{"compound": "cubic PtIrScZn", "space_group": "F-43m, #216", "method": "PET-MAD-S 1.6 (machine-learned potential)", "remark": "without LO-TO splitting", "ω_max(Γ) [cm⁻¹]": 269}
{"compound": "rhombohedral V₂Sr₂BaO₈", "space_group": "R-3m, #166", "method": "r²SCAN", "remark": "has imaginary modes; without LO-TO splitting", "ω_max(Γ) [cm⁻¹]": 877}
{"compound": "Ba3Sr2Si2N6", "space_group": "C2/c", "method": "r²SCAN", "remark": "without LO-TO splitting", "ω_max(Γ) [cm⁻¹]": 812}
{"compound": "monoclinic Ba₂SiSe₂S₂", "space_group": "P2₁/m, #11", "method": "r2SCAN+rVV10", "remark": "without LO-TO splitting", "ω_max(Γ) [cm⁻¹]": 528}
{"compound": "rhombohedral La₂S₃O₁₂", "space_group": "R-3c, #167", "method": "r²SCAN", "remark": "without LO-TO splitting", "ω_max(Γ) [cm⁻¹]": 1233}
{"compound": "ScInSb2Te6", "space_group": "R3m", "system": "on the lattice of ScBiSb2Te6", "method": "rVV10", "remark": "without LO-TO splitting", "ω_max(Γ) [cm⁻¹]": 205}
{"compound": "cubic InV₃", "space_group": "Pm-3n, #223", "method": "vdW-DF-C09", "remark": "without LO-TO splitting", "ω_max(Γ) [cm⁻¹]": 252}
{"compound": "orthorhombic Rb₃As₉P₂", "space_group": "Pbcn, #60", "method": "r2SCAN+rVV10", "remark": "without LO-TO splitting", "ω_max(Γ) [cm⁻¹]": 324}
{"compound": "orthorhombic PtV₅", "space_group": "Cmmm, #65", "method": "MACE-MPA-0 (machine-learned potential)", "remark": "without LO-TO splitting", "ω_max(Γ) [cm⁻¹]": 258}
{"compound": "pyrite-type PbO₂", "system": "applied [110]–[001] shear of +3%", "experimental value": "unstrained PbO2 (P42/mnm): highest zone-centre phonon = 653 cm⁻¹ (Raman)", "method": "r²SCAN", "remark": "without LO-TO splitting", "ω_max(Γ) [cm⁻¹]": 558}
{"compound": "Ga4As3N", "space_group": "P-43m", "method": "r²SCAN", "remark": "without LO-TO splitting", "ω_max(Γ) [cm⁻¹]": 442}
{"compound": "BaCu2GeS3Se", "space_group": "P1", "system": "-1% biaxial strain in the (100) plane", "method": "PET-OMat-S (machine-learned potential)", "remark": "doubtful: this method may have relaxed the cell to another structure than the given one; without LO-TO splitting", "ω_max(Γ) [cm⁻¹]": 359}